## Ag6MgF12 in R-3
r2SCAN results
atomic volume: 14.1 Å³ per atom

## trigonal Hg₅Cd₃S₇Se in No. 156
r2SCAN results
atomic volume: 26.3 Å³ per atom

## wurtzite InAs in P63mc
r2SCAN results
atomic volume: 28.5 Å³ per atom
experiment: InAs (F-43m): volume 27.79 Å³/atom (diffraction)

## PbZnS2 in R-3m
PET-OMat-S (machine-learned potential) results
atomic volume: 21.4 Å³ per atom

## monoclinic CuSH in No. 4
r2SCAN+rVV10 results
atomic volume: 14.1 Å³ per atom

## orthorhombic MoW₂TaN₄ in No. 38
r2SCAN results
atomic volume: 10.3 Å³ per atom

## monoclinic SnCdAg₂Se₃Te in No. 8
PET-OMat-S (machine-learned potential) results
atomic volume: 30.3 Å³ per atom

## Sc3RhPd2 in P4/mmm
r2SCAN results
atomic volume: 17.4 Å³ per atom

## TaGa2Ge2 in Pmma
r2SCAN results
atomic volume: 18.1 Å³ per atom

## Ge in P43212, +3% biaxial strain in the (001) plane
SevenNet-0 (machine-learned potential) results
atomic volume: 21.6 Å³ per atom
experiment: unstrained Ge (P43212): volume 20.45 Å³/atom (diffraction)

## Rb2TiCl5 in P4/mmm
MACE-MPA-0 (machine-learned potential) results
atomic volume: 32.0 Å³ per atom

## pyrite-type lead dioxide in No. 205
vdW-DF-cx results
atomic volume: 13.1 Å³ per atom
experiment: PbO2 (P42/mnm): volume 13.88 Å³/atom (diffraction)

## monoclinic LuSbI₆ in No. 5, (001) in-plane biaxial strain of -1%
HSE06+D3(BJ) results
atomic volume: 38.5 Å³ per atom

## tetragonal Ca₄Ba₂P₂SbAs in No. 107
r2SCAN results
atomic volume: 37.5 Å³ per atom

## tetragonal CoSn₂ (cobalt distannide) in No. 140, ε_[001] = -0.75%, uniaxial
MACE-MPA-0 (machine-learned potential) results
atomic volume: 18.5 Å³ per atom
experiment: unstrained CoSn2 (I4/mcm): volume 18.42 Å³/atom (diffraction)

## tetragonal Pt₃Nb in No. 123
LDA results
atomic volume: 15.1 Å³ per atom
experiment: Pt3Nb (P21/m): volume 15.35 Å³/atom (diffraction)

## orthorhombic InZr₄Mg in No. 65
r2SCAN results
atomic volume: 22.6 Å³ per atom

## monoclinic C₆N₆O₃ in No. 4, under an applied pressure of 2 GPa
r2SCAN+D3(BJ) results
atomic volume: 11.4 Å³ per atom

## trigonal PuMnRbCl₆ in No. 163
r2SCAN+U+rVV10 results
atomic volume: 31.5 Å³ per atom

## Y3ScGa2Se6 in Cm, +1.6% biaxial strain in the (100) plane
HSE06 results
atomic volume: 24.8 Å³ per atom

## CrₓMn₁₋ₓSi (x = 0.75) in No. 198, configurationally random alloy
r2SCAN results
atomic volume: 12.1 Å³ per atom

## K3O4Cl in I4/mmm
HSE06 results
atomic volume: 21.3 Å³ per atom

## triclinic Cu₂Fe₃TiP₆O₂₄ in No. 1
r2SCAN+U results
atomic volume: 12.0 Å³ per atom

## tetragonal PdNbZr₂ in No. 123
r2SCAN results
atomic volume: 19.3 Å³ per atom